Simulation summary

HSE06 hybrid DFT run on Sr2Ge2S5 (P21/c) finished: calculated direct gap Eg^dir = 3.14 eV, calculated energy gap including spin-orbit interaction = 3.12 eV
HSE06 hybrid DFT run on strontium yttrium iridium oxide (SrY2IrO6) (P21/c) finished: calculated direct gap Eg^dir = 1.76 eV
r²SCAN+rVV10 run on intermetallic CsRbNaBi (P-3m1) finished: calculated direct gap Eg^dir = 0.40 eV, calculated energy gap including spin-orbit interaction = 0.00 eV
HSE06 hybrid DFT run on MoGa3Al (R-3m) finished: calculated direct gap Eg^dir = 0.22 eV
HSE06 hybrid DFT run on alpha-sodium vanadium trioxide finished: calculated direct gap Eg^dir = 4.90 eV; vs experimental value: band gap 3.1 eV (powder, 295 K, diffuse reflectance)
HSE06 hybrid DFT run on ordered AgIn0.5Ga0.5O2 (P-3m1) finished: calculated direct gap Eg^dir = 2.74 eV, calculated energy gap including spin-orbit interaction = 1.74 eV
HSE06 hybrid DFT run on KLiGa2H8 (R-3) finished: calculated direct gap Eg^dir = 6.41 eV, calculated energy gap including spin-orbit interaction = 6.14 eV
HSE06 hybrid DFT run on HgZn2Te3 (Cc) finished: calculated direct gap Eg^dir = 1.42 eV
HSE06 hybrid DFT run on sodium yttrium osmium oxide (Na2YOsO6) (P21/c) finished: calculated direct gap Eg^dir = 0.81 eV
HSE06 hybrid DFT run on americium molybdenum oxide (AmMoO4) (C2/c) finished: calculated direct gap Eg^dir = 1.09 eV
r2SCAN meta-GGA run on lithium barium plutonium oxide (LiBaPuO5) (C2/c) finished: calculated direct gap Eg^dir = 1.83 eV, calculated energy gap including spin-orbit interaction = 1.34 eV
HSE06 hybrid DFT run on scandium aluminum nitride (ScAl2N3) (Cmc21) finished: calculated direct gap Eg^dir = 4.19 eV